DFT results

ZrNb₃V₈ [P3m1] / r²SCAN / atomic volume 15 Å³/atom
SrPt₃C [P4mm] / r²SCAN / atomic volume 16 Å³/atom
Bi₂CrSe₄Cl [C2/m] / r2SCAN+rVV10 / atomic volume 24 Å³/atom
LiCaBiN2 [Pmmm] / r²SCAN / atomic volume 20 Å³/atom
PdAu3H [R-3m] / r²SCAN / atomic volume 14 Å³/atom
La₂Al₂SiGeO₁₀ [C2] / GGA-PBEsol / atomic volume 12 Å³/atom
Ti5WCo4 [P4/mmm], at 10 GPa / EAM (force field) / atomic volume 14 Å³/atom
RbCuPa2S5 [I4/mcm] / r²SCAN / atomic volume 22 Å³/atom
Rb₂CuVS₄ [Fddd] / r2SCAN0 / atomic volume 27 Å³/atom; vs lab value: volume = 26.55 Å³/atom (293 K, diffraction)
LaAgCuAl₃ [P6̄m2] / r²SCAN / atomic volume 19 Å³/atom
Zr₂CO [R3̄m], at 2 GPa / r²SCAN / atomic volume 13 Å³/atom
Ti₂IrPt₅ [Pbam] / r²SCAN / atomic volume 15 Å³/atom
SrHo₂CuO₅ [Pnma] / r2SCAN+U / atomic volume 13 Å³/atom; vs lab value: volume = 13.27 Å³/atom (diffraction)
Ba₃Au₂In₃ [Cmcm] / r²SCAN / atomic volume 32 Å³/atom
Ga6AlN3P4 [R3m] / r²SCAN / atomic volume 16 Å³/atom
Sr₅Ca₃Nb₈Si₄O₂₈ [P1] / r²SCAN / atomic volume 13 Å³/atom
Cu₂InSnSb₂ [R3m] / HISS (remark: doubtful: it relaxed to a cell whose proportions differ from the given one's by over 8%) / atomic volume 23 Å³/atom
SnSSe [I4₁md], +1.5% uniaxial strain along [110] / GGA-PBEsol / atomic volume 25 Å³/atom
LiZrCu4 [F-43m] / GGA-PBEsol / atomic volume 14 Å³/atom
SiTe₄ [C2/m], no spin / r2SCAN+rVV10 / atomic volume 33 Å³/atom
C₉H₆Br₃N [P1̄] / r2SCAN+rVV10 / atomic volume 13 Å³/atom; vs lab value: volume = 13.09 Å³/atom (120 K, diffraction)
half-Heusler TaFeSb [F-43m], +2.4% biaxial strain in the (111) plane / MS1 / atomic volume 17 Å³/atom
Ca₆CuN [C2/m] / r2SCAN+rVV10 / atomic volume 30 Å³/atom
TiRh2 [Cmmm] / HSE / atomic volume 14 Å³/atom